Computed values

## Mn2GeS4 in Fd-3m
r2SCAN results
field gradient Vzz (Mn): 2.29 ×10²¹ V/m²
field gradient's asymmetry (Mn): 0.12
quadrupole coupling size (Mn): 18.2 MHz
highest NQR line (Mn): 5.46 MHz
field gradient Vzz (Ge): -0.07 ×10²¹ V/m²
field gradient's asymmetry (Ge): 0.48

## Cr6C2N in P-31m, (0001) face, terminated by 2 Cr over Cr
r2SCAN results
work function: 4.90 eV

## SrNiGeSi2 in I4mm
r2SCAN results
bulk modulus: 90 GPa

## CoFeTiGe in F-43m
r2SCAN results
interband ε2 (3 eV): 27
interband ε2 (5 eV): 11

## AlAg2Ti3 in P4/mmm
EAM (force field) results
bulk modulus: 91 GPa

## Al6CuAgCo2 in P3m1, at 3 GPa
PET-MAD-S 1.6 (machine-learned potential) results
volume: 14.3 Å³/atom

## Co2MnHf8 in C2/m
r2SCAN results
mean Bader basin volume (Hf): 17.6 Å³
mean Bader basin volume (Mn): 23.1 Å³
mean Bader basin volume (Co): 20.9 Å³

## Zn3SmP3 in P63/mmc
r2SCAN results
nearest neighbours (Zn–P): 2.31 Å
nearest neighbours (Sm–P): 2.89 Å

## IrMg2Sr in Cmcm
r2SCAN results
elastic constant (C11): 93.3 GPa
elastic constant (C12): 26.8 GPa
elastic constant (C13): 41.7 GPa
elastic constant (C22): 67.3 GPa
elastic constant (C23): 23.5 GPa
elastic constant (C33): 85.2 GPa

## RhZrMg2 in F-43m, tin incorporated on the magnesium sublattice (next to 4 Mg and 4 Zr), 1 in 16
MS-PBEl results
density of states within about 0.4 eV of the Fermi level: 0.743 states/eV per atom

## Pt2Ni5Co2 in C2/m
r2SCAN + SOC results
spin magnetisation: 0.93 T

## NaAc3Co2O9 in P321
r2SCAN+U results
electron density of states mass: 2.3 m_e
effective density of conduction states at 300 K: 8.5e+19 per cm³
distance to the next conduction band of its spin: 0.45 eV
hole mass: 3.5 m_e
hole density of states mass: 2.7 m_e
effective density of valence states at 300 K: 1.1e+20 per cm³

## MoO3 in Cmcm, CB electrons
r2SCAN + SOC results
highest power factor over relaxation time (300 K): 25 ×10¹⁰ W/(m K² s)
highest power factor over relaxation time (600 K): 52 ×10¹⁰ W/(m K² s)
highest power factor over relaxation time (900 K): 77 ×10¹⁰ W/(m K² s)

## C13H16O3 in P21
r2SCAN+rVV10 results
energy above hull: 172 meV/atom
cohesive energy: 4.80 eV/atom
density: 1.37 g/cm³

## SnAuSm in P63mc
r2SCAN results
states at Fermi level with spin-orbit coupling: 0.14 per eV per atom

## Au5Mn in P-62m
r2SCAN results
states at the Fermi level per eV per atom of its element (Mn 3d): 0.28
states at the Fermi level per eV per atom of its element (Au 5d): 0.072

## IrNi2Sr2 in Immm
r2SCAN results
magnetic moment: 0.04 μB/atom

## C14H12CdN8S2 in C2/c
r2SCAN+rVV10 results
hole mass (at 2° from the normal to the ab plane): 6.8 m_e
hole mass (along b): 15 m_e
hole mass (at 2° from a): 26 m_e

## Pd3NiMg4 in R-3m
r2SCAN results
interband ε2 (0.5 eV): 26
interband ε2 (0.75 eV): 13
interband ε2 (1 eV): 11
interband ε2 (1.25 eV): 13
interband ε2 (1.5 eV): 13
interband ε2 (2 eV): 11

## CuTb2B8O16 in P21/c
r2SCAN+U results
field gradient Vzz (Cu): -18.1 ×10²¹ V/m²
field gradient's asymmetry (Cu): 0.14
quadrupole coupling size (Cu): 96.3 MHz
highest NQR line (Cu): 48.3 MHz

## AuRh4Ti3 in R-3m, (10-10) face, 6.3 Å film
PBEsol results
density of states within about 0.2 eV of the Fermi level: 0.802 states/eV per atom

## Zn3Se2O in Cmc21
DD-RSH-CAM results
calculated band gap: 2.63 eV

## molybdenum diboride (10-14) grown on ditantalum silicide (101)
r2SCAN+rVV10 results
work of separation: 4.36 J/m²
shortest distance across: 2.16 Å
contact potential: 0.68 eV

## Heusler GaMnCo2, +2% biaxial strain in the (111) plane, other dimensions held
HSE06 results
magnetic moment: 1.89 μB/atom
lab value: unstrained GaMnCo2 (L21 full Heusler, Fm-3m): saturation moment per atom = 1 μB (single crystal, SQUID magnetometry)